Calculated properties

Al8C3N4 [R-3m, rhombohedral] by r2SCAN+rVV10 => theoretical band-gap energy 0.00 eV
BaPbF2Cl2 [R-3m, rhombohedral] by LDA => theoretical band-gap energy 3.50 eV
Ra2MnSiO6 [P21, monoclinic] by r2SCAN+U => theoretical band-gap energy 3.05 eV
MgCuAs [P4/nmm, tetragonal] by HSE06 => theoretical band-gap energy 0.21 eV
Ba4Cu3SbO12 [R-3m, rhombohedral] by r2SCAN => theoretical band-gap energy 0.55 eV
Ti3Mo3Ga4 [Amm2, orthorhombic] by PBEsol => theoretical band-gap energy 0.00 eV
alpha-NaFeO2-type KBiS2 by r2SCAN => theoretical band-gap energy 1.79 eV [expt.: band gap 1.55 eV (powder, diffuse reflectance)]
WS3 [P4/ncc, tetragonal] by HSE06@PBE => theoretical band-gap energy 1.33 eV
TlBiF4 [P21/m, monoclinic] by G0W0 with spin-orbit coupling => theoretical band-gap energy 5.71 eV
Bi2HfO4F2 [I4/mmm, tetragonal] by HSE06 => theoretical band-gap energy 4.06 eV
HgTeO3 [Aem2] by r2SCAN+rVV10 => theoretical band-gap energy 1.97 eV
SrBiO2I [Cmcm, orthorhombic] by DD-r2SCANH with spin-orbit coupling => theoretical band-gap energy 4.46 eV
Sc2Se3 [P-31m, trigonal] by HSE06 => theoretical band-gap energy 1.06 eV [expt.: Sc2Se3 (Fddd): band gap 2.13 eV]
Ca3BeSiN4 [C2] by TASK => theoretical band-gap energy 3.65 eV
VIBr2 [P-1] by r2SCAN+U+rVV10 => theoretical band-gap energy 0.99 eV
Ca2ZnP2 [I4/mmm] by HSE06@PBE => theoretical band-gap energy 1.11 eV
Sr2CuSe [P3m1, trigonal] by r2SCAN => theoretical band-gap energy 0.00 eV
RbSrBi [Pnma, orthorhombic] by HSE06 => theoretical band-gap energy 1.29 eV
ZrSnCl6 [R-3, rhombohedral] by HSE06 => theoretical band-gap energy 3.15 eV
CsCdAuTe2 [Cmme] by HSE06 => theoretical band-gap energy 2.57 eV
BeWO4 [P-1, triclinic] by HSE06 => theoretical band-gap energy 5.15 eV
MoSeTe [P-6m2, hexagonal], -2.25% (0001) biaxial strain by PBE => theoretical band-gap energy 0.27 eV
MoAl12 [Im-3, cubic] by r2SCAN => theoretical band-gap energy 0.00 eV
SrBi2Ta2O9 [I4/mmm, tetragonal] by r2SCAN => theoretical band-gap energy 2.70 eV [expt.: SrBi2Ta2O9 (Cmc21): band gap 3.94 eV (photoconductivity)]
Rb2LuInBr6 [P21, monoclinic] by HSE06 => theoretical band-gap energy 4.21 eV
Be11B2C5 [P3m1, trigonal] by HSE06 => theoretical band-gap energy 1.22 eV
epsilon-Au3In by r2SCAN => theoretical band-gap energy 0.00 eV
CsAlTiO4 [F-43m, cubic] by HSE06 => theoretical band-gap energy 6.08 eV
Fe6CoPd [Amm2, orthorhombic] by r2SCAN => theoretical band-gap energy 0.00 eV
Lu2(CN2)Cl4 [C2/m, monoclinic] by r2SCAN+D4 => theoretical band-gap energy 3.37 eV
c-BP, 5 GPa by GW (G0W0 from PBE) => theoretical band-gap energy 1.87 eV [expt.: BP (F-43m) at ambient pressure: band gap 2.0 eV (300 K)]
Zr3N2 [R-3c, rhombohedral], sheared by +1.2% between the [0001] and [1-100] axes by PBE => theoretical band-gap energy 0.00 eV